DFT results

Measurements on Al0.25Ga0.25In0.5P (alloy, F-43m) find a band gap of 2.25 eV (disordered alloy, at direct-indirect crossover composition).
Q: What does revM06 give for In2GaAlP4 (Pc)?
A: The calculated width of the largest electronic gap close to EF is 3.443 eV and the calculated E_gap (HOMO-LUMO) is 3.443 eV.

Measurements on Cu2MgSiS4 (Pmn21) find a = 7.563, b = 6.448, c = 6.179 Å (single crystal, single-crystal X-ray diffraction, on the paper's own axes).
Q: What does SCAN give for wurtzite-stannite Cu2MgSiS4?
A: The a-axis lattice constant is 7.530 Å, the lattice constant b is 6.382 Å and the unit cell dimension c is 6.157 Å.

Task: estimate the r2SCAN result for Rb2LiMnH6 (P-3m1).
Answer: electron effective mass for density of states calculations 2.3 mₑ, effective conduction band density of states (300 K) 8.5e+19 cm^-3, energy difference from the first conduction band to the next with the same spin 0.13 eV, energy of the opposite-spin conduction band minimum above the CBM 0.52 eV, mh* (DOS) 25 mₑ and 300 K effective density of valence-band states NV 3e+21 cm^-3

Task: estimate the PBEsol result for LaCoNiAs2 (I-4m2) (-3% [001] uniaxial strain, lateral dimensions fixed).
Answer: magnetic moment 0.1 μ_B/atom

Task: estimate the HSE06 result for Cs2CeO3 (Cmc2_1).
Answer: calculated direct band gap 4.05 eV, bandgap calculated with spin–orbit coupling (SOC) 3.92 eV and calculated minimum direct band gap with spin-orbit coupling 3.96 eV

Q: What does r²SCAN+rVV10 give for RaHfAs2 (R-3m)?
A: The mean atomic volume is 27 A^3/atom.

Q: What does r²SCAN with HSE06 band edges give for Cl on O's site in α-TeO2 (P41212) (in the growth that favours it most)?
A: The formation energy E_f of the defect with charge +1 for a Fermi level at the top of the valence band is -0.64 eV, the formation energy E_f of the defect with charge 0 for a Fermi level at the top of the valence band is 2.64 eV and the formation energy E_f of the defect with charge -1 for a Fermi level at the top of the valence band is 5.46 eV.

Q: What does PBE0 give for Sr on Hf's site next to W on Hf's site in HfZrO4 (Pc) (an ordered alloy) (remark: some electrons of Sr_Hf–W_Hf(-5) may be the host's own; Sr_Hf–W_Hf(-5) may not be converged; some electrons of W_Hf(-3) may be the host's own)?
A: The complex binding energy for Sr_{Hf}^{2-} + W_{Hf}^{3-} ⇌ (Sr_{Hf}–W_{Hf})^{5-} (energy released on pairing) is -0.47 eV.

Q: What does LAK give for TiW2Al5 (P4/mmm) (remark: doubtful: it includes the strain energy of another functional's geometry)?
A: The ΔEf is -0.2 eV per atom.

Q: What does HSE06 give for Li on Ca's site in parawollastonite (CaSiO3) (P21/c) (site 4e at 0.03 0.12 0.25) (remark: further charges may be stable)?
A: The E(0/1-) - E_VBM is 1.03 eV and the E_CBM - E(0/1-) is 5.67 eV.

Q: What does r2SCAN give for LaHfIr (P4/nmm)?
A: The avg. Bader vol. (La) is 25.0 Å³, the avg. Bader vol. (Hf) is 15.2 Å³ and the avg. Bader vol. (Ir) is 33.2 Å³.

Task: estimate the PET-OMAD-S (machine-learned potential) result for GaSi2GeC3N (Pm).
Answer: compression modulus 198 GPa

Q: What does r2SCAN give for Na3NpS4 (P2/c)?
A: The mean atomic volume is 23 A^3/atom.

Q: What does r2SCAN give for Li3SnSiO4(BO3) (P2_1/m)?
A: The hole effective mass at 7° from the normal to the ab plane is 4.4 mₑ, the m* of holes at 7° from the a-axis is 12 mₑ and the hole effective mass along b is 36 mₑ.

Task: estimate the r²SCAN shifted to the HSE06 gap result for Dy2TiO5 (Pnma) (remark: 4f levels left out).
Answer: direct absorption onset at α = 1 μm⁻¹ 5.32 eV, calculated absorption edge offset above Eg 0.11 eV, direct absorption onset at α = 10 μm⁻¹ 5.53 eV, linear absorption coefficient (direct transitions, 589 nm) 0.00 per μm and theoretical maximum power conversion efficiency of a 0.5 μm thick solar cell from direct absorption 0.0 %

Task: estimate the r²SCAN+U shifted to the HSE06 gap result for MgZn6Mn12O24 (P1).
Answer: calculated absorption edge offset above Eg 0.41 eV, direct absorption onset at α = 10 μm⁻¹ 3.22 eV, linear absorption coefficient (direct transitions, 589 nm) 0.00 per μm and theoretical maximum power conversion efficiency of a 0.5 μm thick solar cell from direct absorption 9.3 %

Task: estimate the r²SCAN+rVV10 result for aluminium monoselenide (C2/m).
Answer: mean vibrational wavenumber of the Al sublattice 288 1/cm and mean vibrational wavenumber of the Se sublattice 143 1/cm

Q: What does r²SCAN+rVV10 give for BiInSn2Te4 (I-4m2)?
A: The bandgap calculated with spin–orbit coupling (SOC) is 0.00 eV.

Q: What does r²SCAN+rVV10 give for ordered K0.5Na1.5AgSb (Pm)?
A: The shortest Ag–Sb bond length is 2.70 Å, the shortest Na–Sb bond length is 3.16 Å, the nearest-neighbour spacing d(Na–Na) is 3.32 Å and the shortest K–Na bond length is 3.41 Å.

Q: What does r2SCAN give for Sr3SeO6 (R-3)?
A: The G-modulus is 35.6 GPa, the Young modulus is 96.8 GPa, the lateral contraction ratio ν is 0.36, the density is 5.25 g/cc, the bulk modulus is 116 GPa and the universal elastic anisotropy (AU) is 4.0.

Q: What does WC give for Ca2AsSb2 (Immm)?
A: The near-Fermi-level density of states (DOS, window half-width ≈ 0.2 eV) is 0.283 states/eV per atom.

Q: What does r2SCAN give for the Pb6ZrO8(710) surface (P2_1/c) (remark: perhaps lowered by a distortion)?
A: The surface energy σ is 0.6 J/m2.

Q: What does r2SCAN give for Ti3Ru4In (R-3m)?
A: The DOS at EF is 0.61 per eV per atom.

Task: estimate the r²SCAN+rVV10 result for C5H10Cl2O2 (Cc).
Answer: energy separation between the two highest valence bands 0.00 eV

Q: What does r²SCAN+U give for Na3UCl7 (P1)?
A: The ΔEf is -2.1 eV per atom.

Q: What does r²SCAN+rVV10 give for C16H17NO4 (P2_1)?
A: The energy above the hull (EAH) is 140 meV per atom, the E_coh per atom is 5.01 eV per atom and the density is 1.42 g/cc.

Task: estimate the HSE06 result for an O_{N}-N_{i} pair in aluminium nitride (remark: O_N–N_i(-2) has rearranged away from the named sites).
Answer: complex binding energy for O_{N}^{1+} + N_{i}^{3-} ⇌ (O_{N}–N_{i})^{2-} (energy released on pairing) 4.62 eV

Task: estimate the r²SCAN+U+rVV10 result for Cs2BaMnBr6 (Fm-3m).
Answer: energy above the hull (EAH) 68 meV per atom and density 4.07 g/cc

Task: estimate the r2SCAN result for ScIrCuSn (F-43m).
Answer: free-carrier plasma frequency 4.96 eV, square root of the mean-square Fermi velocity 5.72 ×10⁵ m/s and bulk resistivity × electron mean free path 11.8 ×10⁻¹⁶ Ω m²

Q: What does HSE06 + SOC give for an Al0.5In0.5Sb/Al0.625In0.375Sb heterostructure on Al0.625In0.375Sb(110)?
A: The band offset CBM(second layer) − CBM(first layer) is 0.106 eV, the band offset VBM(first layer) − VBM(second layer) is 0.083 eV, the calculated band gap Eg of the first layer is 1.036 eV and the calculated band gap Eg of the second layer is 1.226 eV.

Task: estimate the r²SCAN+U result for Mn4FeO8 (C2/m).
Answer: bulk-to-shear modulus ratio 1.78, speed of longitudinal sound waves 6.19 km s⁻¹, shear-wave speed cs 3.51 km s⁻¹, mean sound speed 3.90 km s⁻¹, Debye temperature 512 K and minimum lattice contribution to the thermal conductivity 1.4 W/(m·K)

Task: estimate the r2SCAN result for Sr2Mg3Ga2 (C2/m).
Answer: CIE 1976 lightness 82, CIELAB a* 1, CIE b* 3 and C*ab 3